Simulation summary

1. orthorhombic MoPd4Cu (space group Pmmm, #47): r2SCAN Cu quadrupolar coupling constant C_Q (absolute value) 5.00 MHz, highest pure quadrupole resonance frequency of copper 2.74 MHz
2. hexagonal YCo3B2(10-10) (space group P6/mmm, #191), B-terminated, with 2 Co beneath: r2SCAN WF 5.34 eV
3. monoclinic V4Mo5(110) (space group C2/m, #12), thickness t = 3.7 Å: MACE-MPA-0 (machine-learned potential) surface energy 2.80 J m-2
4. tetragonal V4GaGe (space group P4/mmm, #123): r2SCAN d ln μ/d ln V of the magnetic moment μ 5.77, incompressibility K 130 GPa
5. hexagonal Ba2Ga3Si (space group P-6m2, #187): r2SCAN mean atoms-in-molecules (AIM) charge on Ba 1.21 e, mean atoms-in-molecules (AIM) charge on Ga -0.53 e, mean atoms-in-molecules (AIM) charge on Si -0.83 e
6. Ca3InAs2N (space group Immm), holes: r2SCAN + spin-orbit coupling (remark: The undoped crystal's own electrons and holes change the coefficient by 10 μV/K or more up to 10¹⁹ per cm³ at 300 K, up to 10²⁰ at 600 K and up to 10²⁰ at 900 K, and the second set's often at heavier doping and lower temperature too. Those values, of which some even have their sign reversed, hang on the gap, and on giving electrons and holes the same relaxation time. r2SCAN usually makes a gap too narrow. HSE06 gives these bands a gap of 0.02 eV) Seebeck coefficient S at T = 900 K and doping concentration 1e+18 cm⁻³ -95 μV/K, Seebeck coefficient S at T = 900 K and doping concentration 1e+19 cm⁻³ -77 μV/K, Seebeck coefficient S at T = 900 K and doping concentration 1e+20 cm⁻³ 96 μV/K, Seebeck coefficient S at T = 900 K and doping concentration 1e+21 cm⁻³ 115 μV/K
7. tetragonal LiAgGa2Se4 (space group I-4, #82): r2SCAN+rVV10 rigidity modulus 18 GPa, Young modulus 49 GPa
8. interface between Mg0.6Zr0.4O1.4 and GaN: dielectric-dependent PBE0 (remark: a learned potential made the glass) computed forbidden gap width of the dielectric 6.02 eV
9. orthorhombic yttrium(II) oxide (YO) (space group Pmmn, #59): r2SCAN mean Bader atomic volume of yttrium 20.7 Å³, mean Bader atomic volume of oxygen 16.1 Å³
10. tetragonal Si5C3 (space group P-4m2, #115), at 1.5 GPa: r2SCAN mean atomic volume 11.9 Å3/atom
11. Ruddlesden-Popper distrontium titanate (space group I4/mmm, #139): revPBE mean atomic volume 14.2 Å3/atom; vs expt.: volume 13.58 Å³/atom (diffraction)
12. trigonal Mn2Al2Si (space group P-3m1, #164): r2SCAN mean density of states in a window of roughly ±0.2 eV centred on E_F 0.534 states/eV per atom, DOS spin polarization near E_F -52.16 %, shear modulus (VRH average) 59.42 GPa, VRH-averaged elastic modulus E 152.4 GPa, elastic stiffness c11 200.7 GPa, elastic stiffness c12 118.3 GPa
13. Ba2ZnS3 (space group Pnma): r2SCAN+rVV10 and r2SCAN average longitudinal optical (LO) phonon energy 32 meV
14. wolframite indium orthotantalate (space group P2/c, #13): r2SCAN α_a (300 K) 5.2 ppm/°C, thermal expansion coefficient along the b axis at room temperature 3.5 ppm/°C, coefficient of thermal expansion (CTE) in the c direction at room temperature 3.6 ppm/°C
15. tetragonal Sr2CoAuN (space group P4/mmm, #123): r2SCAN bare conduction-electron plasma energy E_p 3.62 eV, lowest plasmon frequency 11.46 eV, percentage of solar radiation absorbed by an opaque slab 54 %, luminous transmittance T_lum for a 10 nm thin film 44 %, hyperbolic spectral bandwidth Δ(ħω) 0.00 eV, mean interband ε″ (800–2500 nm) 16
16. β-strontium carbodiimide, at 6 GPa: PBEsol mean atomic volume 15.6 Å3/atom; vs expt.: SrCN2 (R-3m) at ambient pressure: volume 17.12 Å³/atom (293 K, diffraction)
17. orthorhombic Mg5Rh6P (space group Immm, #71): r2SCAN mean atomic volume 14.2 Å3/atom
18. trigonal TiPd2O6 (space group P-31m, #162), same cell size and shape as ZrPd2O6: r2SCAN computed bandgap energy 0.96 eV
19. Be(0001) (P6_3/mmc) on a BaAu2O4(110) (I4_1/a) substrate: r2SCAN+rVV10 shortest nearest-neighbor distance across the interface 1.50 Å, interface dipole barrier 0.05 eV
20. tetragonal Ac2Au3Al4Ge (space group P-4m2, #115): r2SCAN density of electronic states at ε_F 0.36 per eV per atom
21. triclinic RbVH2Cl8 (space group P-1, #2): r2SCAN+rVV10 conduction-band density-of-states effective mass 9.0 m₀, N_c at room temperature 6.8e+20 per cm³, energy separation to the next conduction band 0.02 eV, hole effective mass m_p* 3.5 m₀, hole density-of-states effective mass 5.2 m₀, effective density of states at the valence band edge at room temperature 2.9e+20 per cm³
22. monoclinic RbCdB3O6 (space group C2/c, #15): r2SCAN K_0 45 GPa
23. monoclinic Nb5V(010) (space group C2/m, #12), thickness t = 6.8 Å: PBEsol (remark: doubtful) mean density of states in a window of roughly ±0.2 eV centred on E_F 1.333 states/eV per atom
24. MgCu4Ge (space group F-43m): r2SCAN density of electronic states at ε_F 0.13 per eV per atom
25. InAlSb2 (space group I-42d), O on Sb's site: r2SCAN+rVV10 with HSE06 band edges (remark: further charges may be stable) zero-phonon energy for electron capture at a centre of charge +1 0.71 eV, E_rel (e⁻ capture at q = +1) 0.51 eV, average vibrational quantum for electron capture by a centre of charge +1 13 meV, lower limit of the Huang-Rhys parameter for electron capture at q = +1 39.7, classical barrier for nonradiative electron capture in the +1 charge state 0.02 eV
26. cubic UNi2Sn, neutral v(Sn), 32 atoms per supercell, pure elements as reference: PET-OMat-S (machine-learned potential) formation enthalpy 2.81 eV
27. orthorhombic YMoFe11 (space group Imm2, #44): r2SCAN formation energy from the elements 0.05 eV atom⁻¹
28. Pt5NiGe3 (space group Amm2), (010) surface, 17.3 Å film: HSE06 WF 4.96 eV
29. orthorhombic HfGeS4 (space group Cmc2_1, #36), calculated at 600 K: r2SCAN+rVV10 lattice contribution to the thermal conductivity parallel to a 11 W m⁻¹ K⁻¹, lattice thermal conductivity along [010] 0.82 W m⁻¹ K⁻¹, lattice thermal conductivity along the c axis 2.5 W m⁻¹ K⁻¹
30. L12-ordered CoPt3: LDA elastic stiffness c33 404 GPa, elastic stiffness c44 143 GPa, elastic stiffness c66 143 GPa; vs expt.: C44 102 GPa (L12 ordered (Cu3Au type), single crystal, 300 K, inelastic neutron scattering)
31. amorphous Hf0.72La0.2Al0.08O1.86: r2SCAN (remark: a learned potential made the glass) low-frequency dielectric constant 18.282
32. monoclinic copper gallium ditelluride (CuGaTe2) (space group Pm, #6): rev-vdW-DF2 mean density of states in a window of roughly ±0.2 eV centred on E_F 0.073 states/eV per atom